Computed values

Compound & Symmetry & System & measured & Method & Remark & Calculated bandgap [eV] \\
\hline
YAgO2 & R-3m & - & - & HSE & - & 3.82 \\
potassium metaarsenate (KAsO₃) & C222₁ & - & - & HSE & - & 5.48 \\
Mg9 Pb2 Tl2 & P4/mmm & - & - & r²SCAN & - & 0.00 \\
TlAg(NO2)2 & C2/m & - & - & G0W0 with spin-orbit coupling & - & 3.03 \\
caesium tin bromide (CsSnBr₃) & R3̄c & - & - & HSE & - & 0.96 \\
Se2S10 & Pnnm & - & - & G0W0 with spin-orbit coupling & - & 3.42 \\
zinc-blende cadmium monosulfide & F4̄3m & - & band gap 2.42 eV (sphalerite, 298 K) & PBE+U & - & 1.14 \\
Li1 N1 Ni3 & Pm3̄m & - & - & r²SCAN & - & 0.00 \\
sulvanite-type copper tantalum sulfide & P4̄3m & - & optical gap 2.7 eV (at an unstated temperature, by optical absorption) & HSE & - & 2.91 \\
F2 I2 Sn1 & I4/mmm & - & - & an optimally tuned hybrid with spin-orbit coupling & - & 2.30 \\
thallium calcium chloride (TlCaCl₃) & Pnma & - & - & r2SCAN+rVV10 & - & 4.78 \\
AlBSb2 & R3m & at 3 GPa & - & GGA-PBE & - & 0.00 \\
tetragonal LiYO₂ & - & - & - & HSE & - & 5.91 \\
X1-Pr₂SiO₅ & - & - & - & HSE & 4f levels left out & 6.28 \\
indium monophosphide (InP) & - & uniaxially strained by +1.5% along [001], zero transverse strain & unstrained InP (cubic (-43m), F-43m): band gap 1.35 eV & DFT-LDA & - & 0.49 \\
Au1 C2 Co1 Se2 & Pc & (010) slab, 5.6 Å slab & - & GGA-PBE & - & 0.15 \\